First-principles data

DFT (r2SCAN) run on monoclinic KSbS2 (#15), [010] axis strained uniaxially by +0.75% finished: minimum optical phonon frequency ω_min at the Γ point (imaginary modes negative) = 50.09 cm-1, mean phonon thermal conductivity κph at a temperature of 300 K = 1.362 W/m·K, average lattice thermal conductivity of the isotopically pure crystal at 300 K = 1.366 W/m·K; vs experiment: unstrained KSbS2 (C2/c): thermal conductivity = 1.58 W/(m K) (300 K)
r2SCAN+rVV10 run on rhombohedral potassium lanthanum cerium telluride (K4La3CeTe8) (#166) finished: VBM offset between the two spin channels = 0.77 eV, E_CBM(opposite spin) − E_CBM = 0.12 eV
DFT (r2SCAN) run on Ba3MgAg3 (C2/m) finished: heat of formation = -0.23 eV per atom
r2SCAN+rVV10 run on Mo(111)/1L-PtS2 junction (remark: the sheet didn't stay whole) finished: energy per unit area to separate the interface into unrelaxed slabs = 3.63 J m⁻², height of the monolayer above the substrate surface = 1.63 Å, contact work function = 4.03 eV, vacuum level change (sheet-covered minus bare surface) = 1.52 eV
r2SCAN+rVV10 run on a-Se70Te25Ag5 (remark: a learned potential made the glass; this method failed its lab check; its conductivities tend to be low) finished: κ at 300 K in the Allen-Feldman model = 0.140 W/m·K, thermal diffusivity a (T = 300 K) = 0.106 mm²/s
rev-vdW-DF2 run on orthorhombic niobium tungsten molybdenum sulfide (NbW2MoS8) (#44), Sb substituting for W, sublattice concentration 1/4 (remark: doubtful: it includes the strain energy of another functional's geometry) finished: energy of substitution = 5.61 eV
DFT-PBEsol run on orthorhombic B6NP5 (#25) finished: reciprocal of the direction-averaged inverse hole effective mass = 0.292 m_e, Hill-averaged shear modulus GH = 146.3 GPa, E_Hill = 346.6 GPa, polycrystalline Poisson's ratio ν (Hill average) = 0.185, HV (empirical estimate) = 22.09 GPa
r2SCAN+rVV10 run on monoclinic Ba4Sr4Bi3SbTe2 (#5), neutral Te vacancy finished: net moment change per monovacancy (ΔM_vac) = 0.00 Bohr magnetons
MACE-MPA-0 (machine-learned potential) run on orthorhombic Ca2OS (#59) finished: atomic volume = 19.3 Å3/atom
SevenNet-0 (machine-learned potential) run on monoclinic ordered LiGaSe1.5Te0.5 (#5) finished: B0 = 30 GPa
r2SCAN+rVV10 shifted to the HSE06 gap run on orthorhombic C12H8N4O (#43) finished: na(589 nm) = 1.71, refractive index along the b axis at 589 nm = 1.80, RI at 589 nm (along c) = 1.96
r2SCAN+rVV10 run on Fm-3m SrS(100) on F-43m CdSe(100) finished: work of interfacial separation = 0.714 J m⁻², minimum distance across the interface d_min = 2.61 Å, potential step due to the interface dipole = -1.32 eV